Calculated properties

* Mg5Se2Te3 (space group I-4m2): DFT (r2SCAN) (remark: without LO-TO splitting) top optical phonon 303 cm⁻¹
* YInO3 (space group P63/mmc): r²SCAN with spin–orbit coupling valence spin splitting 0.00 meV, valence spin splitting coefficient α 0.00 eV Å, conduction spin splitting 0.00 meV, conduction spin splitting coefficient α 0.00 eV Å
* MnRh$_2$TeO$_8$ (space group P2/m): r²SCAN+U net moment 0.2 μB per atom
* LaCoAgSi$_2$ (space group F222): PBEsol+DMFT largest lasting moment of a d shell in the paramagnet 0.942 μB, largest instantaneous moment of a d shell 1.590 μB, mass enhancement of the quasiparticles 2.325
* Th$_5$SiS$_4$ (space group Immm), (010) surface plane: DFT (r2SCAN) surface energy 0.9 J/m²
* RbLuMnS$_3$ (space group Cmcm): DFT (r2SCAN) Neel temperature 135 K, mean field temperature 330 K, Curie Weiss temperature -427 K, magnon bandwidth 41 meV, fastest magnon speed 24 km/s, slowest magnon speed 0.71 km/s
* Ba3ZnRu2O9 (space group P63/mmc): DFT (r2SCAN) highest phonon frequency 758 cm-1, mean phonon frequency 296 cm-1, Debye temperature of the mean phonon frequency 568 K, widest phonon gap 22 cm-1, zero point energy 55.1 meV/atom, isochoric specific heat at 298 K 0.372 J/(g K) [experimental value: Debye temperature = 390 K (polycrystal, calorimetric, heat capacity)]
* HfO2 (space group Pmn21): DFT (r2SCAN) computed smallest direct gap 4.657 eV [experimental value: HfO2 (monoclinic, P21/c): smallest direct gap = 5.61 eV (powder, 300 K, diffuse reflectance)]